DFT results

formula, space group, system, functional, result, expt.
Sr2CuO2F2, I4/mmm, at 300 K, r²SCAN, lattice thermal conductivity 7.3 W/(m K); lattice thermal conductivity κ_pure of isotopically pure material 7.3 W/(m K); lattice contribution to the thermal conductivity with 100 nm grains 5.1 W/(m K); lattice thermal diffusivity 2.9 mm²/s; ρc_v 2.54 MJ/(m³ K); heat-capacity-weighted anharmonic phonon linewidth as a percentage of frequency 2.4, -
monoclinic Ga4Zn2Mg3, C2/m, -, r²SCAN, heat of formation -0.1 eV/atom, -
R-3m Sb2Te3(0001) on P63/mmc BN(0001), -, -, r2SCAN+rVV10, separation work 0.28 J/m²; minimum interfacial distance 3.81 Å; interface dipole 0.27 eV, -
hexagonal PbS, P6_3mc, at 300 K, r2SCAN+rVV10, "a-axis lattice thermal conductivity 1.5 W/(m K); κL,b 1.5 W/(m K); κL along c 2.0 W/(m K)", "PbS (Fm-3m): thermal conductivity = 3 W/(m K) (300 K, less the electrons' part, quoted experimental lattice conductivity); PbS (galena, Fm-3m): thermal conductivity = 2.3 W/(m K)"
tetragonal Au2Ti, I4/mmm, -, r2SCAN+SOC, Au orbital moment for magnetization along the a axis 0.005 μB, -
trigonal AgNbTaS4, P3m1, "2D sheet, 1 layer", r2SCAN+D3(BJ), cleavage energy 0.5 J/m², -
trigonal ZnGeSe2, P3m1, hole carriers, HSE06+SOC, "max. power factor/τ (Seebeck magnitude ≥ 100 μV/K, T = 300 K) 9.8 ×10¹⁰ W/(m K² s)", -
monoclinic AgIrMg4, C2/m, -, r²SCAN, imaginary part of the interband dielectric function at 0.5 eV 40; imaginary part of the interband dielectric function at 0.75 eV 38; imaginary part of the interband dielectric function at 1 eV 31; imaginary part of the interband dielectric function at 1.25 eV 24; imaginary part of the interband dielectric function at 1.5 eV 18; imaginary part of the interband dielectric function at 2 eV 13, -
BaYBr4, C2/c, -, r2SCAN+rVV10, DOS at EF 0.070 per eV per atom, -
orthorhombic CoTe2O5, Pbcn, -, r2SCAN+U, G 34.4 GPa; Young's modulus of elasticity 88.5 GPa; Poisson's ratio ν 0.29; crystal density 5.57 g/cm3; bulk modulus B 68.7 GPa; universal anisotropic index 0.55, -
tetragonal IrNb8, I4/mmm, -, r²SCAN, Fermi-level DOS including spin-orbit effects 0.79 per eV per atom; cohesive energy including spin-orbit coupling 6.56 eV/atom, -
tetragonal Ga2ZnRh4Fe, P4/mmm, -, r²SCAN, DOS at EF 0.15 per eV per atom, -